* TaIn$_3$S$_4$ (space group I-43m): DFT (r2SCAN) atomic volume 27.9 A^3/atom
* A15 SnTa$_3$: DFT (r2SCAN) atomic volume 18.6 A^3/atom; vs observed: volume = 18.36 Å³/atom (diffraction)
* Ga$_4$NiCu$_9$Li$_2$S$_{16}$ (space group I-42m): DFT (r2SCAN) atomic volume 18.2 A^3/atom
* Na4ZnAs2 (space group R-3m), -0.8% biaxial strain in the (0001) plane: hybrid DFT (HSE06) atomic volume 26.9 A^3/atom
* Ga$_4$FeMg (space group Pmma): DFT (r2SCAN) atomic volume 16.0 A^3/atom
* V8NiPd (space group Cmmm): HSE03 atomic volume 13.0 A^3/atom
* orthorhombic inverse perovskite Ca$_3$SiO (space group Pnma), at 4.5 GPa: DFT (r2SCAN) atomic volume 19.7 A^3/atom; vs observed: Ca3SiO (Pnma) at ambient pressure: volume = 20.98 Å³/atom (diffraction)
* Al$_2$Pd$_6$Ti (space group C2/m): DFT (r2SCAN) atomic volume 14.8 A^3/atom
* Pb$_2$K$_2$S$_3$ (space group I2$_1$3): r2SCAN+rVV10 atomic volume 29.8 A^3/atom
* Ir$_8$Ni$_8$Sc$_6$Si$_7$ (space group Fm-3m): DFT (r2SCAN) atomic volume 13.8 A^3/atom
* CeGaO3 (space group Pnma): r2SCAN+U atomic volume 11.7 A^3/atom
* Y$_5$B (space group R-3m): DFT (r2SCAN) atomic volume 29.3 A^3/atom
* BiGaSc$_2$ (space group Cmcm): DFT (r2SCAN) atomic volume 23.6 A^3/atom
* RhFeCa$_2$O$_6$ (space group P2$_1$/c): r2SCAN+U atomic volume 11.2 A^3/atom
* AuPd$_2$V (space group Cmcm): DFT (r2SCAN) atomic volume 15.3 A^3/atom
* GaCd$_2$RbO$_4$ (space group I-42m): DFT (r2SCAN) atomic volume 15.4 A^3/atom